crystal	symmetry	system	method	remark	volume [A^3/atom]	observed
hexagonal Gd5Ge3C	P63/mcm	-	r²SCAN	-	23.3	-
hexagonal scandium platinum gallium germanide (Sc3PtGa3Ge2)	P-62m	-	r²SCAN	-	17.4	-
monoclinic Sc-Ir-Ga compound Sc3Ir2Ga4	C2/m	-	r²SCAN	-	17.0	-
Na2Mg3F8	C2/m	-	r²SCAN+rVV10	-	12.2	-
inverse Heusler CoFe2Si	F-43m	-	r²SCAN	-	10.8	-
Rb3La3HfS8	R-3m	-	r²SCAN+rVV10	-	30.8	-
tetragonal zirconium ruthenium gallium silicide (Zr2Ru5GaSi2)	P4/mbm	-	r²SCAN	-	15.0	-
rhombohedral calcium manganese fluoride (CaMnF6)	R-3	-	HSE	doubtful: two programs disagree under PBEsol	15.7	-
tetragonal Cs2AsBr5	I4mm	-	BLYP	-	47.4	-
tetragonal magnesium silver tin telluride (MgAg2SnTe4)	I-4	-	HSE	-	33.8	-
Nb3Ru5Ni4	Pmmm	-1% biaxial strain in the (100) plane	r²SCAN+rVV10+SOC	-	13.2	-
CoTe	P63/mmc	-	r²SCAN	-	18.7	-
SnSi2Ge	Imm2	-	PET-OMat-S (machine-learned potential)	-	24.7	-
Ba5CAs2	P1	-	r²SCAN	-	39.7	-
tetragonal ZrHf3CN2	I4mm	-	SG4	-	13.4	-
rhombohedral calcium rhodium germanide (CaRh3Ge7)	R-3c	-	r²SCAN+rVV10	-	16.7	-
rhombohedral potassium neodymium selenide (KNdSe2)	R-3m	-	PET-OMat-S (machine-learned potential)	-	31.6	-
cubic lanthanum gold arsenide (LaAu4As)	F-43m	-	r²SCAN	-	20.9	-
tetragonal Sc2GeSe	I41/amd	-	r²SCAN	-	20.8	-
orthorhombic Hf-Fe-Pt-Ni compound HfFe3PtNi	Pmm2	at 2.5 GPa	GGA-PBEsol	-	13.1	-
cubic vanadium manganese cobalt silicide (VMnCoSi)	F-43m	-	r²SCAN	-	11.1	-
zinc-blende yttrium nitride	-	-	r²SCAN	-	18.3	YN (Fm-3m): volume = 14.50 Å³/atom (diffraction)
orthorhombic SiNF	Pca21	no spin	r²SCAN+rVV10	-	11.3	-
hexagonal La-Pt-Ga compound LaPt2Ga	P63/mmc	-	r²SCAN	-	20.8	-
Pt3Au	P4/mmm	-	PET-OMat-S (machine-learned potential)	-	16.1	-
A15 W3Si	Pm-3n	-	r²SCAN	-	14.8	-
orthorhombic samarium nickel silicide (SmNi4Si)	Cmmm	-	r²SCAN	-	13.6	-
orthorhombic FeC4O4	Ibam	-	r²SCAN+rVV10	-	13.7	-
MgGeP2	I-42d	-	GGA-PBEsol	-	21.9	-
hexagonal Fe-Pt-Ni compound Fe4PtNi	P6/mmm	-	GGA-PBEsol	-	11.4	-
C24H26Br2Si2	P-1	-	r²SCAN+rVV10	-	11.0	-
trigonal Sr-Sc-Ir-Ga compound SrScIr2Ga2	P-3m1	-	r²SCAN	-	20.3	-